Task: estimate the DFT (r2SCAN) result for trigonal SrCa2N2 [P-3m1].
Answer: net magnetization 0.00 μB/atom

Q: What does hybrid DFT (HSE06) give for Tl4(HAsO4)2·H2O [C2]?
A: The calculated bandgap is 3.87 eV.

Q: What does DFT (PBE) give for tetragonal Nd3Ta2N6 [I4/mmm]?
A: The mass per unit volume is 8.94 g cm⁻³, the ΔE vs. competing phases is -114 meV per atom and the DOS at EF is 0.15 per eV per atom.

Task: estimate the DFT (r2SCAN) result for the H/Si2/H stack (0.5% tensile strain, 1.7E13 electrons/cm²).
Answer: electric-field-induced change in Eg -6 meV, gate voltage 2.41 V and capacitance-equivalent thickness t_CET 1.66 nm

Q: What does DFT (PBEsol) give for PtCu3 [Pm-3m] (+1.2% uniaxial strain along [001])?
A: The electronic density of states near the Fermi level (within about 0.2 eV) is 0.459 states/eV per atom, the average Fermi velocity is 5.060 10⁵ m/s, the Drude plasma energy ħω_p averaged over directions is 6.609 eV, the basal-plane Drude plasma energy ħω_p is 6.644 eV, the ωp ∥ c is 6.537 eV and the ρ0λ averaged over transport directions is 8.560 10⁻¹⁶ Ω m².

Task: estimate the DFT (r2SCAN) result for orthorhombic Cs3LiSn4 [Cmcm].
Answer: ΔEf -0.42 eV/atom

Q: What does DFT (r2SCAN) give for LiLaO2 [Cmcm]?
A: The volume per atom is 14.0 Å³ per atom.

Task: estimate the r²SCAN+U result for CaLa2NiO6 [Cmc21].
Answer: mass per unit volume 5.14 g cm⁻³, ΔE vs. competing phases 196 meV per atom and DOS at EF 0.30 per eV per atom

Task: estimate the PBE0@PBE result for monoclinic NaH4BO4 [P2_1/c] (at 0.5 GPa).
Answer: calculated bandgap 7.84 eV

Task: estimate the PET-OMAD-S (machine-learned potential) result for trigonal CaCd2P2 [P-3m1].
Answer: direction-averaged lattice contribution to the thermal conductivity at 300 K 3.065 W m⁻¹ K⁻¹, κ_lat ⊥ c at 300 K 3.280 W m⁻¹ K⁻¹, κL,c(300 K) 2.634 W m⁻¹ K⁻¹ and isotopically pure lattice thermal conductivity κ_pure at 300 K, averaged over x, y and z 3.103 W m⁻¹ K⁻¹

Task: estimate the hybrid DFT (HSE06) result for monoclinic NaCuO2 [C2/m].
Answer: calculated smallest valence-to-conduction band separation at the same k-point 2.91 eV

Q: What does DFT (r2SCAN) give for tetragonal Co2OBr2 [I-4m2]?
A: The volume per atom is 20.6 Å³ per atom.

Task: estimate the vdW-DF-cx result for SnSiO4 [P2] (+2.4% biaxial strain in the (100) plane).
Answer: me* 0.48 m0

Q: What does hybrid DFT (HSE06) give for zeta-V2O5?
A: The calculated bandgap is 2.80 eV.
When V2O5 (Pmmn) is measured, the optical gap is 2.31 eV (powder, diffuse reflectance).

Task: estimate the DFT (PBE) result for cubic Cs7Ag3Sn4 [P-43m].
Answer: mass per unit volume 3.51 g cm⁻³, ΔE vs. competing phases 135 meV per atom and cohesive energy 1.86 eV/atom

Q: What does r²SCAN+rVV10 give for tetragonal Cs2UO4 [I4/mmm]?
A: The net magnetization is 0.00 μB/atom.

Q: What does DFT (PBE) give for monoclinic AuAlC2N4 [C2/m]?
A: The ε(0) is 8.4.

Task: estimate the DFT (r2SCAN) result for LaSbO2Se [I4mm] (remark: without LO-TO splitting).
Answer: highest optical phonon frequency at Γ 426 1/cm

Q: What does DFT (PBE) give for rock-salt ScAs [Fm-3m] (+2.4% biaxial strain in the (001) plane, other dimensions held)?
A: The c-axis resistivity–mean free path product is 40.07 10⁻¹⁶ Ω m².

Task: estimate the r²SCAN+rVV10 result for hexagonal CaHgSi [P6_3/mmc].
Answer: ΔEf -0.46 eV/atom

Q: What does hybrid DFT (HSE06) give for rock-salt NaCl (at 8 GPa)?
A: The calculated minimum direct band gap is 7.538 eV.
Experimentally, NaCl (Fm-3m) at ambient pressure has a band gap of 9.0 eV.

Task: estimate the r²SCAN+rVV10 result for a 2D sheet of rhombohedral SnHfO3 [R-3] (2 layers).
Answer: energy of cleavage 0.25 J m-2

Q: What does DFT (r2SCAN) give for orthorhombic YCrS3 [Pnma]?
A: The electron density-of-states effective mass is 0.56 m0, the minimum directional electron effective mass is 0.36 m0, the heaviest principal electron mass is 0.87 m0, the vertical energy gap from the conduction band edge to the next band up is 0.56 eV, the density of states effective mass of holes mdh is 0.67 m0 and the mh* along the lightest direction is 0.34 m0.

Q: What does a search for surface states (r²SCAN+rVV10) give for proustite (Ag3AsS3)?
A: The calculated energy range of the band gap covered by surface states is 1.19 eV, the calculated in-gap extent of occupied surface states above the bulk VBM is 0.00 eV and the calculated band gap narrowing due to unoccupied surface states is 1.20 eV.

Task: estimate the rVV10 result for a 2D sheet of monoclinic MnPSe3 [C2/m] (2 layers) (remark: not the ground state).
Answer: energy of cleavage 0.35 J m-2

Task: estimate the hybrid DFT (HSE06) result for tetragonal LiInTe2 [P-4m2].
Answer: calculated smallest valence-to-conduction band separation at the same k-point 1.69 eV
In the lab, LiInTe2 (chalcopyrite, I-42d) shows a band gap of 1.46 eV.

Task: estimate the PBEsol with the coupling to phonons result for cubic ScIrC [P2_13].
Answer: γ 3.55 mJ/(mol K²)

Task: estimate the AM05 result for tetragonal Sc2BC2 [I4/mmm].
Answer: electronic density of states near the Fermi level (within about 0.2 eV) 0.363 states/eV per atom

Task: estimate the DFT (r2SCAN) result for orthorhombic SrIr2B2 [Fddd].
Answer: width of the spectral range with hyperbolic behavior 0.00 eV, chroma C* 1, lightness index L* 70, CIE a* 0.00, color coordinate b* -1 and lowest plasma energy Ep over electric-field directions 1.90 eV

Task: estimate the PET-OMAD-S (machine-learned potential) result for In2AlNAs2 [I-4m2].
Answer: ΔEf -0.09 eV/atom

Q: What does DFT (PBE) give for hexagonal ErRuSn [P-62m]?
A: The shear modulus μ is 21.1 GPa and the modulus of elasticity in tension is 59 GPa.

Task: estimate the DFT (r2SCAN) result for Pb replacing In (Pb_In) in hexagonal InAlO2 [P6_3/mmc] (1 in 8) (remark: doubtful: it includes the strain energy of another functional's geometry).
Answer: substitution energy 1.35 eV